Simulation summary

1. BeCN2 (I-4m2, No. 119), conduction-band electrons: HSE06 + SOC thermopower at 600 K for a doping level of 1e+18 cm⁻³ -646 μV K⁻¹, thermopower at 600 K for a doping level of 1e+19 cm⁻³ -448 μV K⁻¹, thermopower at 600 K for a doping level of 1e+20 cm⁻³ -256 μV K⁻¹, thermopower at 600 K for a doping level of 1e+21 cm⁻³ -107 μV K⁻¹
2. Ag2AlPd3 (C2/m, No. 12), cadmium at the aluminum position (Cd_Al), 1 in 6: HSE06 hybrid DFT DOS near EF (about ±0.4 eV) 0.209 states/eV per atom
3. AgInTe2 (I-42d, No. 122), temperature: 300: Boltzmann equation in r2SCAN+rVV10 direction-averaged lattice thermal conductivity κL at room temperature from dispersion-corrected r2SCAN 1.59 W/m-K, 300 K lattice thermal conductivity (LTC) in the lowest-κ direction from r2SCAN Boltzmann transport calculations 1.54 W/m-K, κph anisotropy ratio (max/min, 300 K, r2SCAN-BTE) 1.09, mean relative phonon linewidth at room temperature (BTE, r2SCAN) 5.00 %, r2SCAN BTE coherent share of κ_lat at room temperature 6.00 % [lab value: thermal conductivity 2.05 W/(m K) (polycrystal, 295 K, laser flash)]
4. NaCaMgCrSi4O12 (C2): r2SCAN+U Vzz at the Na nucleus 1.14 ×10²¹ V/m², EFG asymmetry parameter η at the Na site 0.38, Na NQCC (absolute value) 2.85 MHz, highest Na NQR frequency 1.46 MHz, Vzz at the Ca nucleus 4.71 ×10²¹ V/m², EFG asymmetry parameter η at the Ca site 0.52
5. hexachlorobenzene (C6Cl6): rVV10 E_form -0.19 eV atom⁻¹ [lab value: formation enthalpy -0.1102 eV/atom (298 K, quoted from CRC Handbook)]
6. Cu2Pd5Te (I4/mmm, No. 139): HSE06 hybrid DFT calculated SOC-corrected band gap 0.00 eV
7. AlGaN2 (R-3m, No. 166), at 3 GPa: r2SCAN meta-GGA (remark: doubtful) lattice thermal conductivity (κxx + κyy + κzz)/3 at room temperature 23.11 W/m-K, 300 K lattice thermal conductivity (LTC) transverse to the c axis 22.93 W/m-K, phonon thermal conductivity along the c-axis at room temperature 23.47 W/m-K, Tr(κL)/3 at room temperature with zero isotopic mass variance 23.31 W/m-K
8. AsF7Pb (0 1 1) (P-1, No. 2), terminated by PbF over F: r2SCAN+rVV10 specific surface energy 0.34 J/m2
9. Au2Bi4Rb (2 1 1) (P4_2/mnm, No. 136): r2SCAN+rVV10 (remark: perhaps lowered by a distortion) specific surface energy 0.48 J/m2
10. Al4Ba3O9 (P-1, No. 2), hole transport: r2SCAN + SOC (remark: The holes are so heavy that they may hop rather than move in bands, which the calculation assumes) thermopower at room temperature for a doping level of 1e+18 cm⁻³ 714 μV K⁻¹, thermopower at room temperature for a doping level of 1e+19 cm⁻³ 516 μV K⁻¹, thermopower at room temperature for a doping level of 1e+20 cm⁻³ 317 μV K⁻¹, thermopower at room temperature for a doping level of 1e+21 cm⁻³ 115 μV K⁻¹
11. Ac2H5 (I4_1/amd, No. 141): r2SCAN meta-GGA ε″ (interband, 0.5 eV) 14, ε″ (interband, 0.75 eV) 1.5, ε″ (interband, 1 eV) 0.83, ε″ (interband, 1.25 eV) 2.6, ε″ (interband, 1.5 eV) 4.3, ε″ (interband, 2 eV) 6.2
12. SrGe0.25V0.75O3 (Pm-3m, No. 221), disordered solid solution: r2SCAN+U mixing energy -14.7 meV atom⁻¹, mixing enthalpy interaction parameter -0.391 eV per shared site, net spin magnetic moment per atom 0.15 μ_B/atom, density 5.61 g/cm^3, (V − V_Vegard)/V_Vegard 0.9 %
13. Li5CoH8 (Cmmm): r2SCAN meta-GGA shortest Co–H distance 1.53 angstrom, shortest Li–H distance 1.95 angstrom
14. Al3As6Ga2In (P3m1, No. 156), +4.5% biaxial strain in the (0001) plane: HSE06 hybrid DFT cell volume per atom 25.6 Å³/atom
15. Bi2O6Pb (P4_2/mnm, No. 136): HSE06 hybrid DFT density 9.02 g/cm^3, signed distance to the hull of all other phases (positive above) 112 meV atom⁻¹
16. AgAl4 (R-3m), -1% uniaxial strain along [11-20]: HSE06 hybrid DFT minimum optical phonon frequency ω_min at the Γ point (imaginary modes negative) 71.80 cm⁻¹